Calculated properties

formula, symmetry, system, experiment, theory, remark, result
AlCo8Nb2Ta, #160, uniaxial [0001] strain of +1%, -, MACE-MPA-0 (machine-learned potential), -, "energy relative to the unstrained cell 0.776 meV/atom; uniaxial stress, positive in tension 1.971 GPa"
WBSe3, #164, carriers: holes, -, "PBEsol, with HSE06's band energies", -, "acoustic phonons' share of the holes' resistance, to the nearest 5% 55 %; holes' density-of-states mass on HSE06's bands 0.63 mₑ"
YTlK2F6, #146, -, -, DFT (r2SCAN), -, energy above hull 62 meV/atom; cohesive energy 4.65 eV/atom; density 4.00 g/cm³; formation energy with spin-orbit coupling -3.310 eV/atom
Co3Pt2Cu3, P4mm, "double counting: fixed, bands: r2scan, kelvin: 600", -, "r²SCAN+DMFT at 600 K with a fixed double counting, paramagnetic", -, paramagnet's gap by DMFT 0.0 eV; paramagnet's largest lasting local moment along one axis by DMFT 0.96 μB; largest instantaneous local moment along one axis by DMFT 1.64 μB
SnPt5Sc6, #10, -, -, DFT (r2SCAN), -, nearest neighbours (Sc–Pt) 2.74 Å; nearest neighbours (Sc–Sn) 2.94 Å
Pnma SrZrO3(010) on Pm-3m BaSnO3(100), -, -, -, r²SCAN+rVV10 with HSE06 band edges, -, valence offset (film less substrate) 0.0641 eV; conduction offset (film less substrate) 2.78 eV
LaMg3In2, Immm, -, -, DFT (r2SCAN), -, volume 26 Å³/atom
ordered CoGa0.75Al0.25, #166, -, -, DFT-PBEsol, -, energy of formation -0.4 eV/atom
hexagonal NiSb (10-10)/cubic ScAuSn (110), -, -, -, r²SCAN+rVV10, -, shortest distance across 2.72 Å; interface dipole 0.46 eV
ε-NbN, #194, -, NbN (Fm-3m): volume = 10.50 Å³/atom (diffraction), DFT (r2SCAN), -, volume 11 Å³/atom
TbNiSO7H3, #62, -, -, r²SCAN+DMFT at 600 K with no U on the anions, 4f levels left out, photon energy at which an insulator's absorption reaches 5 per μm by DMFT 6.5 eV; solar absorptance of an insulator's 200 nm film by DMFT 0.00 %; absorption coefficient at 633 nm by DMFT 0.0 per μm; reflectance at 633 nm by DMFT 7 %; gap of the paramagnet in DMFT's optics 4.5 eV
MnBi2GeS6, #146, -, -, r²SCAN shifted to the HSE06 gap, -, computed onset above band gap 0.19 eV; onset of direct absorption at 10 per μm 1.54 eV; direct absorption at 589 nm 19 per μm; efficiency of an ideal solar cell 0.5 μm thick by direct absorption 28.1 %
WGe5C6, #21, under an applied pressure of 6 GPa, -, DFT (r2SCAN), -, lowest optical phonon at the zone centre (negative if imaginary) 140.5 cm⁻¹
monoclinic NdPO4, -, -, "shear modulus = 61 GPa (polycrystal), Young's modulus = 164 GPa (polycrystal)", revPBE+D3, -, isotropic shear modulus 58.1 GPa; isotropic Young's modulus 150 GPa; isotropic Poisson's ratio 0.286; elastic constant C11 248 GPa; elastic constant C12 65.9 GPa; elastic constant C13 70.2 GPa
Rh4Fe3, #148, (14-50) surface, -, DFT (r2SCAN), -, work function 4.7 eV
BeTl2Cl4, #11, -, -, r²SCAN+rVV10, -, computed least direct gap 4.08 eV; computed band gap with spin-orbit coupling 3.72 eV
CuNi3, #221, evaluated at temperature T = 300 K, -, DFT (r2SCAN), "metallic, and in good metals electrons carry most of the heat; the lattice part leaves out scattering by electrons, so may be too high", electronic thermal conductivity by Wiedemann Franz at 300 K (PBEsol) 320 W/(m K); lattice thermal conductivity 24 W/(m K); isotopically pure lattice thermal conductivity 27 W/(m K); lattice thermal conductivity in 100 nm grains 19 W/(m K); lattice thermal diffusivity 6.8 mm²/s; isochoric heat capacity 3.56 MJ/(m³ K); heat capacity weighted anharmonic linewidth percent of frequency 0.82
VMnO4, #74, evaluated at temperature T = 600 K, -, r²SCAN+U, -, lattice thermal conductivity (a) 8.8 W/(m K); lattice thermal conductivity (b) 7.0 W/(m K); lattice thermal conductivity (c) 2.3 W/(m K)
TiRh2Na2O6, #12, -, -, DFT (r2SCAN), -, mean electron mass 3.40 m_e
NiErSi3, #65, -, -, DFT (r2SCAN), -, "electrons per atom (filled shells, Er 5d) 2.4; band centre from the Fermi level (filled shells, Er 5d) -3.11 eV; electrons per atom (filled shells, Ni 3d) 8.9; band centre from the Fermi level (filled shells, Ni 3d) -2.96 eV; electrons per atom (filled shells, Si 3p) 2.9; band centre from the Fermi level (filled shells, Si 3p) -3.98 eV"
NiTi7C16O48, #2, "(1 -1 0) surface, spin-paired calculation", -, DFT (r2SCAN), perhaps lowered by a distortion, surface energy 0.7 J/m2
PdMg4La, #51, -, -, DFT (r2SCAN), -, interband ε2 (3 eV) 6.5; interband ε2 (5 eV) 4.2
TaCuSr2S5, #36, -, -, hybrid DFT (HSE06), -, computed band gap 0.3 eV
IrAg2F7, #15, -, -, DFT (r2SCAN), -, "electrons per atom (filled shells, Ag 4d) 9.9; band centre from the valence band top (filled shells, Ag 4d) -1.00 eV; electrons per atom (filled shells, Ir 5d) 6.2; band centre from the valence band top (filled shells, Ir 5d) -4.03 eV; electrons per atom (filled shells, F 2p) 5.5; band centre from the valence band top (filled shells, F 2p) -4.40 eV"
MoBi2SbO8, #65, -, -, r²SCAN+U, -, largest spin moment within a sphere 0.51 μB
Au5ZnBi, P4/mmm, -, -, DFT (r2SCAN), -, states at the Fermi level per eV per atom of its element (Au 5d) 0.080; states at the Fermi level per eV per atom of its element (Zn 3d) 0.003; states at the Fermi level per eV per atom of its element (Bi 6s) 0.014; states at the Fermi level per eV per atom of its element (Bi 6p) 0.55
PbZn7O8, P3m1, +4.5% biaxial strain in the (0001) plane, -, DFT (r2SCAN), doubtful, energy relative to the unstrained cell 29.82 meV/atom
2H-NbLiSe2, -, -, -, DFT (r2SCAN), -, electron density of states mass 2.0 m_e; effective density of conduction states at 300 K 6.9e+19 per cm³; distance to the next conduction band 0.49 eV; hole mass 0.66 m_e; hole density of states mass 0.66 m_e; effective density of valence states at 300 K 1.3e+19 per cm³
BiAl2NaO6, #146, -, -, DFT (LDA), -, volume 10 Å³/atom
GdPdSn, Pnma, -, -, DFT (r2SCAN), -, plasma frequency 2.72 eV; rms Fermi velocity 3.59 ×10⁵ m/s; resistivity times mean free path 26.0 ×10⁻¹⁶ Ω m²; lowest plasma frequency 2.63 eV; highest plasma frequency 2.79 eV; resistivity times mean free path along best axis 23.0 ×10⁻¹⁶ Ω m²
Al5InSbAs5, #25, -, -, DFT-PBEsol, -, lowest optical phonon at the zone centre (negative if imaginary) 36.61 cm⁻¹
Mg3BeTe4, #8, "-1.5% [010] uniaxial strain, lateral dimensions fixed", -, mBJ, -, computed smallest direct gap 3.183 eV